Computed values

Pd5Au2Al (space group I4/mmm) / r2SCAN meta-GGA / energy above hull 9 meV/atom / cohesive energy 4.24 eV/atom / states at Fermi level 0.76 per eV per atom / unenhanced Sommerfeld coefficient 14.24 mJ/(mol K²) / density 12.91 g/cm³ / formation energy with spin-orbit coupling -0.375 eV/atom
HfSi2, (0001) film, approximately 11 Å thick, with Nb on the outermost Hf sites / PBEsol+DMFT / electronic heat capacity coefficient γ 5.586 mJ/(mol K²)
BeSiP2 (space group I-42d) / r2SCAN meta-GGA / lowest optical phonon at the zone centre (negative if imaginary) 198.4 cm⁻¹ / mean linear thermal expansion coefficient at 300 K 3.962 10⁻⁶/K / mean Grüneisen parameter at 300 K 0.640 / heat capacity at constant pressure at 300 K 74.72 J/(mol K) / entropy at 298.15 K 64.72 J/(mol K)
Zr6PdSe2 (space group P-62m) / PBEsol+DMFT / electronic heat capacity coefficient γ 11.511 mJ/(mol K²)
V2TiReS8 (space group Pm) / PBEsol+DMFT / electronic heat capacity coefficient γ 7.50 mJ/(mol K²)
La3Ge5 (space group P-62c) / r2SCAN meta-GGA / energy above hull 0.0 meV/atom / cohesive energy 4.75 eV/atom / states at Fermi level 0.25 per eV per atom / unenhanced Sommerfeld coefficient 4.64 mJ/(mol K²) / density 6.51 g/cm³
amorphous Al70Si14Hf9La7 oxynitride with 16% N / r2SCAN+rVV10 (remark: a learned potential made the glass) / vibrational entropy at 300 K 1.74 k_B per atom / zero-point energy 88.9 meV/atom
V3MoS6 (space group P6322) / r2SCAN meta-GGA / energy above hull 183 meV/atom / cohesive energy 4.76 eV/atom / states at Fermi level 0.03 per eV per atom / unenhanced Sommerfeld coefficient 0.7 mJ/(mol K²) / density 4.52 g/cm³
BaCdS2 (space group Pnma) / r2SCAN+rVV10 / vibrational entropy (50 K) 26.4 J/(mol K) / vibrational entropy (100 K) 63.6 J/(mol K) / vibrational entropy (200 K) 119.2 J/(mol K) / vibrational entropy (298 K) 155.6 J/(mol K) / vibrational entropy (600 K) 223.6 J/(mol K) / vibrational entropy (1000 K) 274.0 J/(mol K)
YNbGe (space group P4/nmm) / ab initio molecular dynamics (r2SCAN, at a learned potential's melting point) / heat of fusion by ab initio dynamics 129.6 kJ/mol / change of volume on melting 7.1 % / volume of the crystal at the calculated melting point, by ab initio dynamics 22.76 Å³ per atom / density of the melt at the calculated melting point, by ab initio dynamics 5.78 g/cm³ / mean diffusion coefficient of the melt's atoms at the calculated melting point, by ab initio dynamics 2.2 10⁻⁵ cm²/s / density of states at the Fermi level of the melt at the calculated melting point, by ab initio dynamics 0.84 per eV and atom
FeAl6 (space group Cmcm) / r2SCAN meta-GGA / vibrational entropy (50 K) 7.0 J/(mol K) / vibrational entropy (100 K) 35.0 J/(mol K) / vibrational entropy (200 K) 105.7 J/(mol K) / vibrational entropy (298 K) 162.4 J/(mol K) / vibrational entropy (600 K) 275.1 J/(mol K) / vibrational entropy (1000 K) 362.6 J/(mol K)
Ba6Ag2Ga (space group Fmmm) / r2SCAN+rVV10 / energy above hull 0.0 meV/atom / cohesive energy 2.75 eV/atom / states at Fermi level 0.91 per eV per atom / unenhanced Sommerfeld coefficient 19.26 mJ/(mol K²) / density 4.78 g/cm³
SrHf4(AsO4)6 (space group R-3) / r2SCAN meta-GGA / isochoric heat capacity (50 K) 133 J/(mol K) / isochoric heat capacity (100 K) 301 J/(mol K) / isochoric heat capacity (200 K) 518 J/(mol K) / isochoric heat capacity (298 K) 637 J/(mol K) / isochoric heat capacity (600 K) 788 J/(mol K) / isochoric heat capacity (1000 K) 840 J/(mol K)
Y4GeSe2S (space group P2/m) / r2SCAN meta-GGA / energy above hull 8 meV/atom / cohesive energy 5.47 eV/atom / states at Fermi level 0.32 per eV per atom / unenhanced Sommerfeld coefficient 6.16 mJ/(mol K²) / density 5.40 g/cm³
Mg2TiSiN4 (space group Pmn21) / r2SCAN meta-GGA / isochoric heat capacity (50 K) 7.2 J/(mol K) / isochoric heat capacity (100 K) 33.6 J/(mol K) / isochoric heat capacity (200 K) 91.2 J/(mol K) / isochoric heat capacity (298 K) 130.4 J/(mol K) / isochoric heat capacity (600 K) 176.8 J/(mol K) / isochoric heat capacity (1000 K) 190.4 J/(mol K)
bulk Cu5Sn4 / r2SCAN meta-GGA / volume change on forming from the elements -6.04 % / heat of formation -25.38 kJ/mol / energy above competing phases 14.4 kJ/mol / Young's modulus 112 GPa / bulk modulus 95 GPa / shear modulus 43 GPa
In2NAs (space group P-4m2) / PET-OMAD-S (machine-learned potential) / lowest optical phonon at the zone centre (negative if imaginary) 36.20 cm⁻¹ / mean linear thermal expansion coefficient at 300 K 5.561 10⁻⁶/K / mean Grüneisen parameter at 300 K 0.793 / heat capacity at constant pressure at 300 K 89.28 J/(mol K) / entropy at 298.15 K 128.36 J/(mol K)
Y2MnCoSi2 (space group P-4m2) / r2SCAN meta-GGA / energy above hull 35 meV/atom / cohesive energy 4.91 eV/atom / states at Fermi level 0.53 per eV per atom / unenhanced Sommerfeld coefficient 7.44 mJ/(mol K²) / density 5.24 g/cm³
Y2Au2Bi (space group P4/mbm) / r2SCAN+rVV10 / energy above hull 117 meV/atom / cohesive energy 4.66 eV/atom / states at Fermi level 0.44 per eV per atom / unenhanced Sommerfeld coefficient 5.20 mJ/(mol K²) / density 10.75 g/cm³ / formation energy with spin-orbit coupling -0.889 eV/atom
wurtzite MgTe (space group P63mc) / DFT (PBEsol) / lowest optical phonon at the zone centre (negative if imaginary) 36.36 cm⁻¹ / mean linear thermal expansion coefficient at 300 K 3.121 10⁻⁶/K / thermal expansion coefficient across the c axis at 300 K 4.333 10⁻⁶/K / mean Grüneisen parameter at 300 K 0.291 / heat capacity at constant pressure at 300 K 47.02 J/(mol K) / entropy at 298.15 K 78.26 J/(mol K); vs experiment: standard entropy = 74.5 J/(mol K) (hexagonal, 298 K)
Ga2GeS (space group I-42d) / r2SCAN, quasi-harmonic to first order, at constant pressure, with the electrons' part, if any / heat capacity at constant pressure at 300 K by r2SCAN 92.8 J/(mol K)
Cr4Ga (space group I4/m) / PBEsol+DMFT / electronic heat capacity coefficient γ 11.590 mJ/(mol K²)
V5Ru6Sb (space group C2/m) / r2SCAN meta-GGA / energy above hull 42 meV/atom / cohesive energy 5.58 eV/atom / states at Fermi level 0.44 per eV per atom / unenhanced Sommerfeld coefficient 12.5 mJ/(mol K²) / density 9.74 g/cm³ / formation energy with spin-orbit coupling -0.273 eV/atom
amorphous Sn35In26Ga24Si15 oxide / r2SCAN+rVV10 (remark: a learned potential made the glass) / vibrational entropy at 300 K 2.31 k_B per atom / zero-point energy 73.3 meV/atom
ZrTcSb (space group I4/mmm) / r2SCAN meta-GGA / energy above hull 0.0 meV/atom / cohesive energy 5.38 eV/atom / states at Fermi level 0.69 per eV per atom / unenhanced Sommerfeld coefficient 4.86 mJ/(mol K²) / density 8.40 g/cm³ / formation energy with spin-orbit coupling -0.546 eV/atom
Y4SnBiN (space group Cmcm) / r2SCAN+rVV10 / energy above hull 80 meV/atom / cohesive energy 5.20 eV/atom / states at Fermi level 0.41 per eV per atom / unenhanced Sommerfeld coefficient 6.86 mJ/(mol K²) / density 6.61 g/cm³ / formation energy with spin-orbit coupling -1.164 eV/atom
Sr6YGa(BO3)6 (space group R-3) / r2SCAN meta-GGA / vibrational entropy (50 K) 38 J/(mol K) / vibrational entropy (100 K) 157 J/(mol K) / vibrational entropy (200 K) 397 J/(mol K) / vibrational entropy (298 K) 592 J/(mol K) / vibrational entropy (600 K) 1027 J/(mol K) / vibrational entropy (1000 K) 1398 J/(mol K)
FePt5 (space group P-62m) / r2SCAN meta-GGA / energy above hull 82 meV/atom / cohesive energy 5.65 eV/atom / states at Fermi level 0.68 per eV per atom / unenhanced Sommerfeld coefficient 9.66 mJ/(mol K²) / density 19.06 g/cm³ / formation energy with spin-orbit coupling -0.131 eV/atom
MoRh6Pd (space group P4/mmm) / r2SCAN meta-GGA / energy above hull 33 meV/atom / cohesive energy 5.41 eV/atom / states at Fermi level 0.95 per eV per atom / unenhanced Sommerfeld coefficient 17.84 mJ/(mol K²) / density 12.12 g/cm³
hexagonal Ti6Sn5 / r2SCAN meta-GGA / energy above hull 0.0 meV/atom / cohesive energy 4.43 eV/atom / states at Fermi level 0.65 per eV per atom / unenhanced Sommerfeld coefficient 16.8 mJ/(mol K²) / density 6.90 g/cm³ / formation energy with spin-orbit coupling -0.398 eV/atom; vs experiment: Sommerfeld coefficient = 40 mJ/(mol K²) (at a low temperature, from the heat capacity)
Fe2Ir4GaAl (space group P4/mmm) / r2SCAN meta-GGA / energy above hull 10 meV/atom / cohesive energy 6.01 eV/atom / states at Fermi level 0.52 per eV per atom / unenhanced Sommerfeld coefficient 9.76 mJ/(mol K²) / density 14.91 g/cm³ / formation energy with spin-orbit coupling -0.461 eV/atom
Sr2CuZn4Ga3 (space group P-4m2) / r2SCAN meta-GGA / energy above hull 54 meV/atom / cohesive energy 2.52 eV/atom / states at Fermi level 0.40 per eV per atom / unenhanced Sommerfeld coefficient 9.4 mJ/(mol K²) / density 5.95 g/cm³